First-principles data

| Formula | Space group | Functional | K0 [GPa] | experiment |
|---|---|---|---|---|
| GaNiHf₂ | P4/mmm | PBEsol | 139 | - |
| ordered TaW₀.₅Mo₀.₅ | P4mm | PET-MAD-S 1.6 (machine-learned potential) | 177 | - |
| AgPdMg₂ | P4/mmm | r²SCAN | 83 | - |
| Ir2InGa | P4/mmm | r²SCAN | 218 | - |
| C₃₀H₂₂ | P1̄ | r2SCAN+rVV10 | 11 | - |
| wurtzite HgTe | - | Stillinger-Weber (force field) | 42 | HgTe (F-43m): bulk modulus = 45.5 GPa |
| Ca3V2O3S4 | P63 | r²SCAN | 60 | - |
| K2Mg(CO3)2 | R-3m | PBEsol | 58 | bulk modulus = 57 GPa (single crystal, synchrotron single-crystal XRD in a diamond-anvil cell) |
| NH4HF2 | Pmna | r2SCAN+rVV10 | 29 | - |
| Ti2Zn2C | R-3m | r²SCAN | 114 | - |
| Ca3Ni7Si2 | R-3m | r²SCAN | 108 | - |
| NiCa₃Ba | Pm3̄m | r²SCAN | 22 | - |
| Ca11AgCo8Ge12O48 | C2 | r2SCAN+U | 137 | - |
| Bi₂Ge₃O₉ | P6₃/m | r²SCAN | 48 | - |
| Sn₂InCo₃ | P6/mmm | r²SCAN | 110 | - |
| Au2CuAl | Fm-3m | r²SCAN | 154 | - |
| Ca8Fe3N8 | C2/m | r²SCAN | 83 | - |
| pyrochlore Hf₂Y₂O₇ | Fd3̄m | r²SCAN | 182 | - |
| NiRh₂Ge | P4/mmm | PBEsol | 240 | - |
| Fe₂Mn₇Zr₃ | R3̄m | r²SCAN | 90 | - |
| Nb₂TiC₃ | C2/m | r²SCAN | 296 | - |
| TaVN | P31m | MACE-MPA-0 (machine-learned potential) | 250 | - |
| SrHOI | P6₃mc | MACE-MPA-0 (machine-learned potential) | 33 | - |
| Hg₄Mg₂Se₅S | Cm | PET-OMat-S (machine-learned potential) | 44 | - |
| AuPd₅Ti₆ | Immm | r²SCAN | 163 | - |
| YScAs₂O₈ | I4̄m2 | r²SCAN | 147 | - |
| K₂P | R3̄m | r²SCAN | 21 | - |
| MnVCo6Si4 | C2/m | PBEsol | 228 | - |
| Ni2B | I4/mcm | r2SCAN+rVV10 | 284 | bulk modulus = 236.8 GPa (powder, high-pressure X-ray diffraction) |
| ordered InAs₀.₂₅P₀.₇₅ | Amm2 | r2SCAN+rVV10 | 68 | - |
| ordered Sr₀.₅Ca₀.₅Al₂O₄ | F4̄3m | rigid-ion Morse (force field) | 174 | - |
| Zn₂AuCaGe | I4mm | r²SCAN | 79 | - |